Computed values

DFT (PBEsol) run on Ca2CrPO7 (space group Cm, No. 8), neutral oxygen vacancy (site 2 of 5), 33-atom supercell, referenced to the pure elements finished: energy of formation = 4.4 eV
DFT (r2SCAN) run on Y6CuZn5 (space group Cmmm) finished: R at λ = 450 nm = 46 %, R at λ = 550 nm = 47 %, R at λ = 633 nm = 49 %, R at λ = 650 nm = 49 %
DFT (r2SCAN) run on TiIr2Pt (space group P4/mmm, No. 123) finished: ε2^inter(3 eV) = 40, ε2^inter(5 eV) = 8.0
r2SCAN+rVV10 run on interface between Pt(001) and SrO-terminated cubic perovskite-type SrTiO3(001) (remark: this method failed a lab check: a work of adhesion's change between two substrates) finished: ideal work of separation (W_sep) = 1.34 J/m^2, work of adhesion (limited to the metal's work of cohesion) = 1.34 J/m^2, wetting angle = 118 degrees
r2SCAN+rVV10 run on PbGeTeSe (space group R3m, No. 160) finished: net spin moment = 0.0 μB per atom
DFT (r2SCAN) run on LaAuIn (space group P-62m) finished: DOS at the Fermi level (SOC included) = 0.43 per eV per atom
r2SCAN+U run on Ba2Ni(BO3)2 (space group C2/m, No. 12), 300 K finished: median free path ℓ of the phonons that carry heat = 11 nm, median speed of heat-carrying phonons = 2.5 km/s, median τ of heat-carrying phonons = 4.0 ps
r2SCAN+SOC run on Ta3Ti2 (space group I4/mmm) finished: calculated energy gap = 0.0 eV
r2SCAN+rVV10 run on amorphous (ZrO2)0.49(SiO2)0.35(HfO2)0.16 (remark: a learned potential made the glass; this method failed its lab check; its conductivities tend to be low) finished: kAF (T = 100 K) = 0.390 W/m-K, kAF (T = 150 K) = 0.545 W/m-K, kAF (T = 200 K) = 0.657 W/m-K, kAF (T = 250 K) = 0.737 W/m-K, kAF (T = 400 K) = 0.874 W/m-K, kAF (T = 500 K) = 0.919 W/m-K
MS-B86bl run on RuO2 (ruthenium oxide) (space group P42/mnm, No. 136) finished: DOS near EF (about ±0.4 eV) = 0.578 states/eV per atom
hybrid DFT (HSE06) run on NaMgAsO4 (space group I-4, No. 82), pressurized to 20 GPa finished: calculated lowest direct band-gap energy E_dir = 6.397 eV
rVV10 run on C2H4N4 (space group Cc, No. 9) finished: cell volume per atom = 10 A^3/atom [lab value: volume = 10.35 Å³/atom (296 K, diffraction)]
DFT (r2SCAN) run on HfP2S6 (space group P42/m, No. 84), 300 K finished: κL along a = 1.5 W/m-K, b-axis lattice thermal conductivity = 1.5 W/m-K, lattice thermal conductivity along [001] = 1.2 W/m-K
DFT (r2SCAN) run on V3Fe (space group P4/mmm) finished: orbital-resolved DOS at EF for V 3d (eV⁻¹ per V atom) = 0.65, orbital-resolved DOS at EF for Fe 3d (eV⁻¹ per Fe atom) = 0.37
DFT (r2SCAN) run on Zr4AgZn3 (space group P4/mmm, No. 123) finished: cell volume per atom = 19 A^3/atom
r2SCAN+rVV10 with HSE06 band edges run on BaCaMgAsP (space group Cmc21, No. 36), carbon on the phosphorus site, Δμ at the growth limit of lowest defect ΔHf finished: ΔHf (EF = E_VBM + Eg/2) = 2.25 eV
DFT (r2SCAN) run on Cu2AlSe2S (space group Cc) finished: mean Bader charge on copper atoms = 0.51 e, mean Bader charge on aluminum atoms = 2.26 e, mean Bader charge on selenium atoms = -0.95 e, mean Bader charge on sulfur atoms = -1.38 e
DFT (r2SCAN) run on La3Ir2Cu3 (space group Cmcm) finished: DOS at EF = 0.57 per eV per atom
DFT (r2SCAN) run on VNi2Ru (space group I-4m2, No. 119) finished: calculated energy gap = 0.0 eV
r2SCAN+rVV10 with HSE06 band edges run on chalcopyrite CaGeN2(001) on top of cubic SrTiO3(100) finished: valence band offset (CaGeN2 relative to SrTiO3) = 1.83 eV, conduction band offset (CaGeN2 relative to SrTiO3) = 2.50 eV
hybrid DFT (HSE06) run on In2Ga3As3Sb2 (space group I-4m2, No. 119), neutral gallium vacancy (next to 4 Sb), 30-atom supercell, referenced to the pure elements (remark: doubtful: it includes the strain energy of another functional's geometry) finished: energy of formation = 3.1 eV
DFT (r2SCAN) run on Ba5CaAu4 (space group C2/m, No. 12) finished: ρλ product along the least favorable axis = 45.6 ×10⁻¹⁶ Ω m²
DFT (PBEsol) run on BaMnS2O8 (space group P321, No. 150), neutral manganese antisite on the sulfur site, 36-atom simulation cell finished: cell spin magnetic moment = 16 μB, largest atomic spin magnetic moment = 3.951 μB
DFT (r2SCAN) run on Sr2Cu(PO4)2 (space group C2/m, No. 12) finished: net spin moment = 0.0 μB per atom